Calculated properties

With r2SCAN, we obtain for Rb in Im-3m a mean atomic volume of 94.9 Å³/atom. In experiments on it, the volume is 88.56 Å³/atom (90 K, diffraction).